Calculated properties

crystal  symmetry  system  functional  remark  result  measured
BaTi₂O₅  C2/m  +2.25% shear deformation between [100] and [010]  r2SCAN  -  theoretical smallest direct gap 3.012 eV  -
BaNiO₃  P6₃mc  -  HSE06  -  theoretical smallest direct gap 3.211 eV  -
SiSe₂  Ibam  uniaxial [100] strain of +0.75%  N12  -  theoretical smallest direct gap 2.293 eV  -
AlB₂N₃  Cmc2₁  at a pressure of 12 GPa  MN12-SX  -  theoretical smallest direct gap 6.300 eV  -
AgGa₂PSe₂  I-4m2  -  sX-LDA  -  theoretical smallest direct gap 1.090 eV  -
KNaYScTe₄  P2/m  -  r2SCAN  -  theoretical smallest direct gap 1.274 eV  -
BeCdSeTe  Pmm2  +1% uniaxial strain along [001]  LDA  -  theoretical smallest direct gap 0.791 eV  -
hexagonal LiO  P63/mmc  +3% shear strain between [0001] and [11-20]  PBE0  -  theoretical smallest direct gap 5.130 eV  unstrained LiO (P63/mmc): optical gap = 3.0 eV (powder, 295 K, UV/Vis diffuse reflectance)
cubic CaZrO₃  -  -  optB88-vdW  -  theoretical smallest direct gap 3.683 eV  -
PbCdSe2  R-3m  +2% uniaxial strain along [0001]  GW (G0W0@r2SCAN)  -  theoretical smallest direct gap 1.415 eV  -
Sr₃Ca₅Ni₂S₁₂  R32  -1.6% biaxial strain parallel to (11-20)  WC  -  theoretical smallest direct gap 0.289 eV  -
InGaAlN₃  Cm  +0.8% biaxial strain parallel to (010)  LDA  -  theoretical smallest direct gap 1.324 eV  -
K₂Rb₂SSe  P4mm  -  AK13  -  theoretical smallest direct gap 5.681 eV  -
InGa₆P₄Sb₃  Cm  uniaxial [010] strain of +0.5%  HSE06  -  theoretical smallest direct gap 0.786 eV; median energy of the optical transitions 4.273 eV  -
tetragonal LaNbO₄  -  (001) biaxial strain, ε∥ = +1.6%, ε⊥ = 0  HSE06  -  theoretical smallest direct gap 5.864 eV; energy relative to the unstrained cell 6.711 meV/atom; mean in-plane stress, positive in tension 4.566 GPa  unstrained LaNbO4 (monoclinic fergusonite, C2/c): band gap = 4.35 eV (powder, UV-vis diffuse reflectance)
MgSnO₂  I4mm  +0.5% biaxial strain parallel to (100)  HLE17  -  theoretical smallest direct gap 2.967 eV  -
Ra₂TeH₂  I4/mmm  (101)-oriented surface, d_slab = 4.2 Å  HSEsol  -  theoretical smallest direct gap 2.679 eV  -
LaZnPO  P4/nmm  -  N12-SX  -  theoretical smallest direct gap 1.462 eV  band gap = 1.5 eV (approximate)
SrLaAuSTe2  Cmcm  +1.6% biaxial strain in the (001) plane  PBEsol  -  theoretical smallest direct gap 0.675 eV  -
TeO₃  P6₃22  -  PBEsol  doubtful: two programs disagree under PBEsol  theoretical smallest direct gap 0.381 eV  -
AgBr  -  (110) surface slab, roughly 14 Å in thickness, outermost Ag sites occupied by Rb  HSEsol  -  theoretical smallest direct gap 2.050 eV  -
C₂N₂O₆Se₂  C2/c  lattice parameters set to C₂N₂O₆S₂ values  rVV10  -  theoretical smallest direct gap 2.369 eV  -
RbK4AuP2  R-3m  -  HSE06  -  theoretical smallest direct gap 1.948 eV  -
Ti₂N₂S  Cmc2₁  uniaxial [001] strain of +2%  HSE06  -  theoretical smallest direct gap 2.276 eV  -